Calculated properties

[r²SCAN] YMnH8 in I-4m2, tetragonal: volume = 6.8 Å³/atom
[r2SCAN+rVV10] TlBiS2 in Fd-3m: hole mass in the heaviest direction = 0.19 mₑ, holes' distance to the next band at their edge = 0.00 eV, electrons' least distance to the next band, among the states near their edge = 0.00 eV, holes' least distance to the next band, among the states near their edge = 0.00 eV, mean mass of the heavier carrier = 0.19 mₑ
[AM05] TiTaMo2 in P4mm: formation energy = -0.08 eV/atom
[r²SCAN] SrTl3 in P63/mmc, hexagonal: formation energy = -0.32 eV/atom
[r²SCAN] Ni2CuGa in Fm-3m, cubic: formation energy = -0.24 eV/atom
[PBEsol] Pt2Al3 in P-3m1, trigonal, +3% isotropic strain within the (0001) plane: energy relative to the unstrained cell = 26.32 meV/atom, mean in-plane stress, positive in tension = 8.521 GPa
[HSE06] KAgBr3 in C2/m, monoclinic: computed band gap = 0.00 eV
[r2SCAN+rVV10] Ti3P in I-4, tetragonal: density = 4.75 g/cm³, energy above competing phases = 15 meV/atom, cohesive energy = 5.49 eV/atom, states at Fermi level = 0.62 per eV per atom; vs measured: Ti3P (P42/n): density = 4.64 g/cm³ (X-ray)
[VASP (PBE)] Zn point defect in the Al9Ga27N36 host: level above the valence edge = 0.3525 eV, log10 of the hole capture coefficient = -6.46 cm³/s, DLTS peak temperature = 171 K, radiative electron capture coefficient = 2.50 10⁻¹³ cm³/s
[r2SCAN+rVV10] KTcF6 in P42/mcm: largest altermagnetic splitting = 0.01 eV, mean altermagnetic splitting = 0.002 eV, lead of the best altermagnetic order over the best other = 0.3 meV per magnetic atom
[r2SCAN+rVV10] Na2Zn(PO4)(OH) in P21/c, monoclinic: volume = 11.5 Å³/atom; vs measured: volume = 11.90 Å³/atom (298 K, diffraction)
[r2SCAN+U] MnFeF6 in C2/c, monoclinic: largest atomic moment = 4.07 μB, magnetisation = 0.00 T
[PBEsol] CaCu2Si2 in I4/mmm: density of states within about 0.2 eV of the Fermi level = 0.300 states/eV per atom, shear modulus (Hill average) = 59.11 GPa, Young's modulus (Hill average) = 148.7 GPa, elastic constant C11 = 188.4 GPa, elastic constant C12 = 30.65 GPa, elastic constant C13 = 75.10 GPa
[r²SCAN] AgMgAlO3 in R3m, rhombohedral: net magnetic moment = 0.00 μB/atom
[PBE] BaLa2In3 in P4/mmm, tetragonal: density = 6.27 g/cm³, cohesive energy = 3.35 eV/atom, states at Fermi level = 0.83 per eV per atom
[MACE-MPA-0 (machine-learned potential)] antiperovskite La3InN: longitudinal speed of sound in a polycrystal = 3.975 km/s, transverse speed of sound in a polycrystal = 2.202 km/s, elastic Debye temperature = 244.1 K
[AM05] Sn3Se2Te in P-3m1, trigonal: computed band gap = 0.00 eV
[PBEsol] hexagonal diamond silicon in P63/mmc, hexagonal, under 8 GPa pressure: change in volume = -7.049 %
[strained cells' levels (r2SCAN, without spin-orbit coupling)] KBeB2N3 in Cmcm, orthorhombic, temperature: 300, bands: hse06, carriers: holes, doping: 19: holes' deformation potential = 2.4 eV
[r²SCAN] DyZnSb2 in P4/nmm, tetragonal: formation energy = -0.57 eV/atom
[r2SCAN+rVV10] TlVOF4 in P21/c, monoclinic: volume = 14.7 Å³/atom
[PBE] Y2Ni3B6 in Cmmm: formation energy = -0.57 eV/atom
[r²SCAN] NaAlS2 in R-3m, rhombohedral: mean electron effective mass = 0.44 m_e
[G₀W₀@r2SCAN (with r2SCAN's spin-orbit coupling added)] SbAsTe2I2 in Cm, monoclinic: computed least direct gap by G0W0 with spin-orbit coupling = 1.43 eV, computed excess of the least direct gap over the band gap by G0W0 with spin-orbit coupling = 0.32 eV
[rev-vdW-DF2] BaMg2P2 in P-3m1, trigonal: volume = 24.9 Å³/atom
[r²SCAN] BiSI in P3m1: electronic permittivity = 8.36
[PBE+D3(BJ)] Hg2MgS2Se in I-4m2, tetragonal: hole mass (harmonic mean over directions) = 0.158 m_e
[r²SCAN] RuP (ruthenium monophosphide) in Pnma, orthorhombic: volume = 13.5 Å³/atom
[r2SCAN+rVV10] Au6SBr2 in Pmm2, orthorhombic: formation energy = -0.01 eV/atom
[LDA+SOC] alpha-tin in Fd-3m, cubic, under 2 GPa pressure: density of states within about 0.2 eV of the Fermi level = 0.068 states/eV per atom
[PBEsol] MoP in P3m1, neutral P-on-Mo antisite, under +2.4% of biaxial strain in the (0001) plane, 36-atom cell: density of states within about 0.4 eV of the Fermi level = 0.448 states/eV per atom
[r²SCAN] ScMoO4 in I41/a: net magnetic moment = 0.00 μB/atom